Computed values

type-A NiSi2(111)/Si(111) interface with Al substituted for Si, 1.95×10¹⁴ per cm² / HSE06 hybrid DFT (remark: an idealized interface; the same calculation in r2SCAN failed its lab check) / energy of segregation from the silicon interior to the interface -1.75 eV / bulk-to-interface segregation energy ΔE_seg (NiSi2 bulk reference) 0.48 eV / E(impurity in NiSi2) − E(impurity in Si) -2.23 eV / electron Schottky barrier height shift, doped minus undoped 0.13 eV
Pr2Ti3O8Cl2 (Pbcn) / HSE06 hybrid DFT (remark: 4f levels left out) / calculated band-gap energy 4.71 eV
SrCo2B2 (Fddd) / PET-OMat-S (machine-learned potential) / E_form -0.21 eV atom⁻¹
AlSi4C4N (R3m), temperature: 300 / r2SCAN meta-GGA / largest principal value of the r2SCAN BTE lattice thermal conductivity tensor at 300 K 304.87 W/(m·K) / isotropic average of the lattice thermal conductivity tensor at 300 K without isotopic disorder (phonon Boltzmann equation, r2SCAN meta-GGA) 288.11 W/(m·K) / r2SCAN BTE 4ph share of heat-carrying phonon scattering at T = 300 K 1.3 % / κ-weighted median phonon MFP (r2SCAN, BTE, 300 K) 266.2 nm / κL along a at 300 K (BTE, r2SCAN) 304.87 W/(m·K) / κ_lat,b (300 K, BTE, r2SCAN) 304.87 W/(m·K)
GaF3 (R-3c) / r2SCAN meta-GGA / bulk modulus 44 GPa [observed: bulk modulus = 28 GPa (powder, angle-dispersive X-ray diffraction up to 10 GPa)]
zirconium pentatelluride (Cmcm) / r2SCAN + spin-orbit coupling (remark: The undoped crystal's own electrons and holes change the coefficient by 10 μV/K or more up to 10¹⁹ per cm³ at 300 K, up to 10²⁰ at 600 K and up to 10²⁰ at 900 K, and the second set's often at heavier doping and lower temperature too. Those values, of which some even have their sign reversed, hang on the gap, and on giving electrons and holes the same relaxation time. r2SCAN usually makes a gap too narrow. HSE06 gives these bands a gap of 0.07 eV) / undoped electrical conductivity over relaxation time at 600 K 7.9 ×10¹⁸ per Ω m s / undoped electrical conductivity over relaxation time at 900 K 18 ×10¹⁸ per Ω m s
K2EuF5 (Pnma) / r2SCAN meta-GGA / energy above the convex hull 0.0 meV/atom / atomization energy per atom 4.55 eV atom⁻¹ / D_calc 4.11 g/cc
Mg8AgAu2 (C2/m) / r2SCAN meta-GGA / imaginary part of the interband dielectric function at 3 eV 4.1 / imaginary part of the interband dielectric function at 5 eV 1.4
Y6TeO12 (R-3), chlorine at the oxygen position (ClO), site 18f at 0.04 0.18 0.89, in the growth that favours it most / r2SCAN with HSE06 band edges / E_f(q = +1, EF = E_VBM) -0.08 eV / E_f(q = 0, EF = E_VBM) 3.24 eV / E_f(q = -1, EF = E_VBM) 6.04 eV
ZrSnS2Se2 (Pmn21), two-dimensional crystal, 3 layers / DFT-LDA (remark: doubtful) / surface ionization energy 6.41 eV
FeAu2CrO4 (R-3m) / r2SCAN+U / shear elastic modulus 56 GPa / Young's modulus E 153 GPa
orthorhombic MgGeN2 (Pna21) / GW (G0W0@r2SCAN) / calculated band-gap energy 4.63 eV [observed: MgGeN2 (Pna21): band gap = 4.28 eV (film, optical transmittance)]